First-principles data

Calculations on HgPt2I6 (P-1) (no spin) with r2SCAN+rVV10 yield a calculated density of 7.12 g/cm3 and an E_coh per atom of 2.57 eV per atom. Experimentally, CaP2Zn2 (P-3m1) has a thermal conductivity of 3.3 W/(m K) (295 K, experimental lattice thermal conductivity). Calculations on trigonal CaP₂Zn₂ (P3̄m1, #164) with DFT (PBEsol) yield a lowest optical phonon frequency at Γ (imaginary shown as negative) of 92.77 cm⁻¹, an average lattice thermal conductivity at 300 K of 6.848 W/m·K, a lattice thermal conductivity perpendicular to the c axis at 300 K of 7.774 W/m·K, a c-axis lattice thermal conductivity at 300 K of 4.997 W/m·K and a κl,avg (300 K, no isotope scattering) of 7.071 W/m·K. Calculations on half-Heusler RhSnTi with DFT (r2SCAN) yield a calculated density of 7.72 g/cm3, an E_coh per atom of 5.09 eV per atom and a DOS at the Fermi level of 0.88 per eV per atom. With DFT (r2SCAN), we obtain for rhombohedral Gd₂In₃Pt₁₅ (R3̄m, #166) an average volume per atom of 16.7 Å3/atom. Calculations on tetragonal AlO₄P (I4̄, #82) with the Bethe-Salpeter equation (on r2SCAN's bands) yield an Eb^BSE (lowest singlet exciton) of 1.534 eV and a splitting between the lowest singlet and the lowest bright exciton of 1362 meV. With the learned potential PET-OMATPES, at its own relaxed structure and not DFT's, we obtain for trigonal CsFe₂O₈Y (P3̄m1, #164) a volume after relaxation with a machine learning potential of 19.37 Å3/atom, an E_f (MLIP energies, MLIP-relaxed geometries) of -1.662 eV per atom and a ML-potential decomposition energy (negative if stable, all structures relaxed with the same potential) of 121 meV atom⁻¹. With DFT (r2SCAN), we obtain for orthorhombic In₂O₄Sr (Pnma, #62) a calculated density of 6.81 g/cm3, an energy above the lowest-energy combination of other phases of -65 meV atom⁻¹ and an E_coh per atom of 4.81 eV per atom. Calculations on tetragonal Ni₄Sn₂Sr (I4/mcm, #140) with DFT (r2SCAN) yield an average volume per atom of 16.9 Å3/atom. Calculations on trigonal GeO₆PdTe (P312, #149) with DFT (r2SCAN) yield a computed lowest direct bandgap of 1.96 eV. With DFT (r2SCAN), we obtain for a neutral B vacancy in Mo2CB (R-3m) (28-atom cell) a density of states within about 0.4 eV of the Fermi energy of 0.475 states/eV per atom. Calculations on rhombohedral N₂NaSb (R3̄m, #166) with DFT (PBEsol) yield an electron band mass of 0.19 mₑ. With DFT (PBEsol), we obtain for trigonal Be₄Li (P3̄m1, #164) a ΔHf of 0.11 eV per atom. Experimentally, N3Na (R-3m) has a formation enthalpy of 0.0562 eV/atom (298.15 K). With PET-OMat-S (machine-learned potential), we obtain for rhombohedral N₃Na (R3̄m before relaxation) a ΔHf of -0.20 eV per atom. With r2SCAN+rVV10, we obtain for monoclinic CdNa₂Se₂ (P2₁/c, #14) a calculated density of 4.21 g/cm3, an energy above the lowest-energy combination of other phases of -4 meV atom⁻¹ and an E_coh per atom of 2.88 eV per atom. Calculations on tetragonal As₅Ca₂Y₅ (I4/mmm, #139) with DFT (r2SCAN) yield a ΔHf of -1.49 eV per atom. When NTi (Fm-3m) is measured, the volume is 9.49 Å³/atom (diffraction). With DFT (r2SCAN), we obtain for δ-NTi an average volume per atom of 9.5 Å3/atom. With PBE+D3(BJ), we obtain for an ultrathin sheet of In₂S₃ (untwisted bilayer, S over a subsurface S site of the other layer) an interlayer binding energy Eb of the two sheets of 0.340 J m⁻². When FeRbSe2 (C2/c) is measured, the ordered moment is 2.66 μB (for Fe, moment perpendicular to chain). Calculations on tetragonal FeRbSe₂ (P4₂/mmc, #131) with r2SCAN+rVV10 yield a largest atom-resolved magnetic moment of 3.46 Bohr magnetons, a volume magnetization μ0M of 0.00 T and an energy of the lowest non-ferromagnetic order relative to the ferromagnetic state of -426.4 meV per magnetic atom. With DFT (PBE), we obtain for tetragonal Al₃PdRe₄ (P4/mmm, #123) a calculated density of 13.44 g/cm3, an energy above the lowest-energy combination of other phases of 18 meV atom⁻¹, an E_coh per atom of 6.06 eV per atom and a DOS at the Fermi level of 0.42 per eV per atom. With DFT (r2SCAN), we obtain for orthorhombic BrI₃Mn₄O₂ (Amm2, #38) a computed energy band gap of 1.67 eV. Calculations on orthorhombic AuC₃N₃Zn (Aem2, #39) with hybrid DFT (HSE06) yield a computed energy band gap of 4.64 eV. With DFT (r2SCAN), we obtain for orthorhombic PRhS (Pmn2₁, #31) a net spin moment of 0.00 μB/atom. With DFT (PBEsol), we obtain for trigonal CdMgO₃Zn (P3m1, #156) (remark: doubtful) an ε(0) of 18.4. With DFT (r2SCAN), we obtain for HT-CCuN (R3m, #160) an average volume per atom of 16.3 Å3/atom. With DFT (r2SCAN), we obtain for triclinic Ca₂MgO₆Te (P1̄, #2) a ΔHf of -2.48 eV per atom. With DFT (r2SCAN), we obtain for hexagonal AsCuF₂Sr₂ (P6₃/mmc, #194) a ΔHf of -2.54 eV per atom. Calculations on cubic CPbSc₃ (Pm3̄m, #221) with rev-vdW-DF2 yield a lowest optical phonon frequency at Γ (imaginary shown as negative) of 122.6 cm⁻¹. In the lab, unstrained InGaZnO4 (R-3m) shows a band gap of 3.5 eV (single crystal). Calculations on InGaZnO4 (R3m) (-1.5% uniaxial strain along [0001]) with PBE0 yield a computed energy band gap of 3.91 eV. With DFT (PBEsol), we obtain for cubic CoGeSi (F4̄3m, #216) a density of states within about 0.2 eV of the Fermi energy of 0.432 states/eV per atom, a mean Fermi speed of 6.501 10⁵ m/s, a Hill-averaged shear modulus GH of 51.84 GPa, a modulus of elasticity (Hill average) of 140.0 GPa, a c11 of 211.4 GPa and a c12 of 128.7 GPa. With PBEsol+D3, we obtain for gahnite (Al₂O₄Zn) (+2.4% [001] uniaxial strain) an E_strain of 3.061 meV atom⁻¹ and a uniaxial stress σ (positive in tension) of 4.423 GPa. Calculations on antifluorite Li₂S with DFT (PBEsol) yield an electron band mass of 0.39 mₑ. Calculations on triclinic ClF₂NO₂ (P1, #1) with the Bethe-Salpeter equation (on r2SCAN's bands) yield an Eb^BSE (lowest singlet exciton) of 3.378 eV, a splitting between the lowest singlet and the lowest bright exciton of 1544 meV, a total oscillator strength per unit volume of the lowest-energy bright exciton of 0.56 per nm³, a lowest bright exciton oscillator strength for optimally polarised light of 1.7 per nm³ and a singlet-triplet splitting of the lowest excitons of 1066.1 meV.